First-principles data

We ran DFT (r2SCAN) on CaGe3O4 in P-62c and found that its V/N is 15 Å3/atom. When MgMnZn in No. 129 is calculated with hybrid DFT (HSE06), the V/N is 15 Å3/atom. When Hf5NiSn3 in No. 193 is calculated with DFT (LDA), the V/N is 19 Å3/atom. We ran HISS on Hg4Mg2SeTe5 in No. 8 and found that its V/N is 33 Å3/atom. When Ti6MoCo5 in Cmmm is calculated with DFT (r2SCAN), the V/N is 14 Å3/atom. When AuMg2Ni in No. 225 is calculated with EAM (force field), the V/N is 18 Å3/atom. When zinc metavanadate in No. 15 is calculated with DFT (r2SCAN), the V/N is 10 Å3/atom. In experiments on ZnV2O6 (C2), the volume is 11.07 Å³/atom (diffraction). When GaPtY in No. 62 is calculated with DFT (r2SCAN), the V/N is 19 Å3/atom. When δ-tungsten mononitride (biaxially strained by +2% in the (10-10) plane) is calculated with DFT (PBEsol), the V/N is 10 Å3/atom. In the lab, unstrained WN (P-6m2) shows a volume of 10.23 Å³/atom (diffraction). We ran DFT (r2SCAN) on Ni7Sc in No. 225 and found that its V/N is 11 Å3/atom. We ran hybrid DFT (HSE06) on Cr5Ru3 in No. 123 and found that its V/N is 12 Å3/atom. We ran r2SCAN+rVV10 on FIn2NSr6 in No. 225 and found that its V/N is 29 Å3/atom.